First-principles data

Ca2AgCl5 (space group Cm) was studied in r2SCAN+rVV10, where its density equals 2.89 g/cm³, its energy above competing phases equals 45 meV/atom and its cohesive energy equals 4.00 eV/atom.
LiSc2O3 (space group #164) was studied in PBEsol, where its density equals 3.91 g/cm³ and its states at Fermi level equals 0.22 per eV per atom.
Within r²SCAN, Rb3AuSiF6 (space group #127) is found to have a density of 4.32 g/cm³, an energy above competing phases of 129 meV/atom and a cohesive energy of 4.19 eV/atom.
Ti2Nb3Ge3 (space group #63) was studied in r²SCAN, where its density equals 7.55 g/cm³, its cohesive energy equals 5.65 eV/atom and its states at Fermi level equals 0.735 per eV per atom.
Within r²SCAN, TiTa2Co4RuB2 (space group #127) is found to have a density of 10.93 g/cm³, a cohesive energy of 6.24 eV/atom and a states at Fermi level of 0.422 per eV per atom.
LiMn2Br2Cl4 (space group #1) was studied in r2SCAN+rVV10, where its density equals 3.38 g/cm³ and its cohesive energy equals 3.37 eV/atom.
Cd2SeCl2 (space group #164) was studied in r2SCAN+rVV10, where its density equals 5.20 g/cm³, its energy above competing phases equals 37 meV/atom and its cohesive energy equals 2.71 eV/atom.
Within r²SCAN, Pr3RuI3 (space group #11) is found to have a density of 5.88 g/cm³ and an energy above competing phases of -39 meV/atom.
Within optB86b-vdW, Pa2Cu (space group R-3m) is found to have a density of 13.59 g/cm³ and a states at Fermi level of 1.756 per eV per atom.
Ni3Fe2Te2O12 (space group R3) was studied in r²SCAN, where its density equals 6.14 g/cm³, its energy above competing phases equals 39 meV/atom and its cohesive energy equals 4.51 eV/atom.
Al(SeH)Se (space group #28) was studied in r2SCAN+D4, where its density equals 3.50 g/cm³ and its energy above competing phases equals 7 meV/atom.
Within r²SCAN, Ag2TaSbO6 (space group #148) is found to have a density of 8.54 g/cm³ and a cohesive energy of 4.99 eV/atom.
Within PBE, Cs2Zn3As3 (space group P-62m) is found to have a density of 4.04 g/cm³, an energy above competing phases of 94 meV/atom, a cohesive energy of 2.00 eV/atom and a states at Fermi level of 0.56 per eV per atom.
AlGa3P2As2 (space group #160) was studied in PBE, where its density equals 4.182 g/cm³, its mean distance to the nearest neighbour equals 2.410 Å, its lattice constant a equals 3.980 Å, its lattice constant c equals 38.89 Å, its mean distance from Al to its 4 nearest neighbours equals 2.433 Å and its mean distance from Ga to its 4 nearest neighbours equals 2.436 Å.
Within r2SCAN+rVV10, (ClO2)PF6 (space group #35) is found to have a density of 2.79 g/cm³, an energy above competing phases of 6 meV/atom and a cohesive energy of 3.42 eV/atom.
rock-salt KBr (space group #225) was studied in PBEsol, where its density equals 2.806 g/cm³, its mean distance to the nearest neighbour equals 3.278 Å, its lattice constant a equals 6.556 Å and its mean distance from the K site to its 6 nearest neighbours equals 3.278 Å. Experimentally, it has a density of 2.75 g/cm³ (NaCl type, 293 K, X-ray) and a = 6.6 Å (NaCl type, 298 K).
CsCl-type YTl (space group #221) was studied in PBEsol, where its density equals 9.384 g/cm³, its mean distance to the nearest neighbour equals 3.230 Å, its lattice constant a equals 3.730 Å and its mean distance from the Y site to its 8 nearest neighbours equals 3.230 Å. In experiments on it, a = 3.751 Å (diffraction).
(HCl)(AsCl4)(Cl2)Cl (space group #2) was studied in r2SCAN+rVV10, where its density equals 2.26 g/cm³ and its cohesive energy equals 2.13 eV/atom.
ZrTiSe4 (space group P2/m) was studied in r2SCAN+D4, where its density equals 5.20 g/cm³ and its energy above competing phases equals 20 meV/atom.
Within r²SCAN, Gd2LuPd2 (space group #148) is found to have a density of 9.61 g/cm³, an energy above competing phases of 16 meV/atom, a cohesive energy of 4.83 eV/atom and a states at Fermi level of 0.71 per eV per atom.
BiCl3 (space group Pnnm) was studied in r2SCAN+D4, where its density equals 4.35 g/cm³ and its energy above competing phases equals 7 meV/atom. Experimentally, BiCl3 (Pna21) has a density of 4.75 g/cm³ (printed as specific gravity).
Zr10Sb7 (space group P-31m) (no spin) was studied in r²SCAN, where its density equals 7.70 g/cm³, its cohesive energy equals 5.23 eV/atom and its states at Fermi level equals 0.60 per eV per atom.
Within r²SCAN, Zr6Fe14Co8Zn (space group #225) is found to have a density of 7.77 g/cm³, an energy above competing phases of 53 meV/atom, a cohesive energy of 4.96 eV/atom and a states at Fermi level of 0.92 per eV per atom.
NbSe2Br2 (space group #12) was studied in rev-vdW-DF2, where its density equals 5.31 g/cm³ and its energy above competing phases equals -14 meV/atom.